hybrid DFT (HSE06) predicts that CaIr2Ge2 (calcium iridium germanide) (I4/mmm, no. 139) has a lowest q = 0 optical phonon frequency ν_opt (minus sign if imaginary) of 120.8 1/cm. DFT-PBEsol predicts that A15 Ta3Au (+1% uniaxial strain along [001]) has a lowest q = 0 optical phonon frequency ν_opt (minus sign if imaginary) of 70.77 1/cm. SevenNet-l3i5 (machine-learned potential) gives intermetallic PtIrAl2 (I-4m2, no. 119) a lowest q = 0 optical phonon frequency ν_opt (minus sign if imaginary) of 60.68 1/cm. DFT-PBEsol predicts that AgIn3As2S2 (P-4m2, no. 115) has a lowest q = 0 optical phonon frequency ν_opt (minus sign if imaginary) of 36.24 1/cm. DFT (r2SCAN) gives ordered CdSe0.5Te0.5 (I-42d, no. 122) (at 1.5 GPa) a lowest q = 0 optical phonon frequency ν_opt (minus sign if imaginary) of 34.37 1/cm. DFT (r2SCAN) predicts that GaB3N3As (P3m1, no. 156) has a lowest q = 0 optical phonon frequency ν_opt (minus sign if imaginary) of 111.4 1/cm. DFT-PBEsol predicts that intermetallic AgIn5 (P-62m, no. 189) has a lowest q = 0 optical phonon frequency ν_opt (minus sign if imaginary) of 32.25 1/cm. PET-OMat-S (machine-learned potential) gives In2GaAsSb2 (Cm) a lowest q = 0 optical phonon frequency ν_opt (minus sign if imaginary) of 34.61 1/cm. PET-MAD-S 1.6+D3(BJ) (machine-learned potential) gives ordered Cd0.5Hg0.5Se (Cm, no. 8) (+0.75% biaxial strain in the (001) plane) a lowest q = 0 optical phonon frequency ν_opt (minus sign if imaginary) of 18.45 1/cm. DFT-PBEsol gives La3AlO (Pm-3m) (+1.12% shear strain between [110] and [001]) a lowest q = 0 optical phonon frequency ν_opt (minus sign if imaginary) of 88.35 1/cm. DFT (r2SCAN) gives ordered GaP0.25As0.25Sb0.5 (Pmm2, no. 25) (+1.5% uniaxial strain along [010], other dimensions held) a lowest q = 0 optical phonon frequency ν_opt (minus sign if imaginary) of 59.66 1/cm. r2SCAN+D3(BJ)-ATM predicts that Hf2SnTiO8 (hafnium tin titanium oxide) (Cmm2, no. 35) has a lowest q = 0 optical phonon frequency ν_opt (minus sign if imaginary) of 92.67 1/cm, an orientationally averaged electronic relative permittivity εr,∞ of 4.808 and a n∞ (orientational average) of 2.193. HSE12s predicts that TiNiAs (titanium nickel arsenide) (P6_3/mmc, no. 194) has a lowest q = 0 optical phonon frequency ν_opt (minus sign if imaginary) of -152.8 1/cm. HISS+SOC gives Pt3Al (Pm-3m) (+0.8% biaxial strain in the (110) plane) a lowest q = 0 optical phonon frequency ν_opt (minus sign if imaginary) of 111.2 1/cm. HSE12s gives intermetallic Ti2TaAl3 (Pmmm, no. 47) a lowest q = 0 optical phonon frequency ν_opt (minus sign if imaginary) of 79.01 1/cm. PET-OMAD-S (machine-learned potential) gives Mg6Ga3Si2Ge (C2, no. 5) (-2.4% biaxial strain in the (001) plane) a lowest q = 0 optical phonon frequency ν_opt (minus sign if imaginary) of 67.67 1/cm. hybrid DFT (HSE06) predicts that intermetallic ZrCuSn (P6_3mc, no. 186) has a lowest q = 0 optical phonon frequency ν_opt (minus sign if imaginary) of 81.57 1/cm. DFT (r2SCAN) gives intermetallic Rh6CuNiAl4 (I4/mmm, no. 139) (-2.25% biaxial strain in the (100) plane) a lowest q = 0 optical phonon frequency ν_opt (minus sign if imaginary) of 75.07 1/cm. DFT (r2SCAN) predicts that intermetallic CaLaIn4 (Imm2, no. 44) has a lowest q = 0 optical phonon frequency ν_opt (minus sign if imaginary) of 34.11 1/cm. DFT-PBEsol gives Sr3PbO4 (strontium lead oxide) (Amm2, no. 38) a lowest q = 0 optical phonon frequency ν_opt (minus sign if imaginary) of -109.1 1/cm, an orientationally averaged electronic relative permittivity εr,∞ of 5.638 and a n∞ (orientational average) of 2.374. DFT-PBEsol gives L12 Pt3Ag (Pm-3m) (+1.6% biaxial strain in the (001) plane) a lowest q = 0 optical phonon frequency ν_opt (minus sign if imaginary) of 112.2 1/cm. DFT-PBEsol gives Al2B3N5 (R3m, no. 160) (at 5 GPa) a lowest q = 0 optical phonon frequency ν_opt (minus sign if imaginary) of 132.7 1/cm, a mean κ_lat (T = 300 K) of 98.18 W m-1 K-1, a κL (⊥ c, 300 K) of 123.1 W m-1 K-1 and an isotopically pure lattice thermal conductivity κ_pure at 300 K, averaged over x, y and z of 102.9 W m-1 K-1. HISS predicts that AuRhS2 (gold rhodium sulfide) (R-3m, no. 166) has a lowest q = 0 optical phonon frequency ν_opt (minus sign if imaginary) of 89.41 1/cm. DFT-PBEsol predicts that Sr2MgS3 (strontium magnesium sulfide) (P-3m1, no. 164) has a lowest q = 0 optical phonon frequency ν_opt (minus sign if imaginary) of 91.14 1/cm, an orientationally averaged electronic relative permittivity εr,∞ of 5.240, a n∞ (orientational average) of 2.289 and a birefringence (ne − no) of 0.012. When unstrained CuAlO2 (R-3m) is measured, the electronic permittivity is 3.6 (single crystal, along c, refractive index from interference fringes). DFT (LDA) predicts that delafossite CuAlO2 (R-3m, no. 166) (+3% biaxial strain in the (10-10) plane, other dimensions held) has a lowest q = 0 optical phonon frequency ν_opt (minus sign if imaginary) of 163.3 1/cm, an orientationally averaged electronic relative permittivity εr,∞ of 5.648 and a n∞ (orientational average) of 2.377. PET-OMat-S (machine-learned potential) predicts that InSiCN (P3m1, no. 156) has a lowest q = 0 optical phonon frequency ν_opt (minus sign if imaginary) of 166.8 1/cm, a mean κ_lat (T = 300 K) of 109.9 W m-1 K-1, a κL (⊥ c, 300 K) of 115.7 W m-1 K-1, a c-axis lattice thermal conductivity at 300 K of 98.22 W m-1 K-1 and an isotopically pure lattice thermal conductivity κ_pure at 300 K, averaged over x, y and z of 113.1 W m-1 K-1. DFT-PBEsol gives a 2D slab of TiSSe (+4% uniaxial strain in its plane, at right angles to a shortest lattice vector, other dimensions held) a lowest q = 0 optical phonon frequency ν_opt (minus sign if imaginary) of 135.8 1/cm. DFT-PBEsol gives intermetallic WZnAl2 (I-4m2, no. 119) (at 10 GPa) a lowest q = 0 optical phonon frequency ν_opt (minus sign if imaginary) of 150.9 1/cm. DFT-PBEsol predicts that La4Ti3O12 (lanthanum titanium oxide) (R-3, no. 148) has a lowest q = 0 optical phonon frequency ν_opt (minus sign if imaginary) of 83.41 1/cm, an orientationally averaged electronic relative permittivity εr,∞ of 6.100, a n∞ (orientational average) of 2.470 and a birefringence (ne − no) of -0.162. hybrid DFT (HSE06) predicts that LaBrClI (Pm, no. 6) (+1.12% shear strain between [100] and [010]) has a lowest q = 0 optical phonon frequency ν_opt (minus sign if imaginary) of 58.22 1/cm. DFT (LDA) predicts that intermetallic PdSnIn2 (Cmmm, no. 65) (remark: doubtful: it relaxed to a cell whose proportions differ from the given one's by over 8%) has a lowest q = 0 optical phonon frequency ν_opt (minus sign if imaginary) of -31.51 1/cm. hybrid DFT (HSE06) predicts that TiNbMo3 (R3m) has a lowest q = 0 optical phonon frequency ν_opt (minus sign if imaginary) of 190.1 1/cm.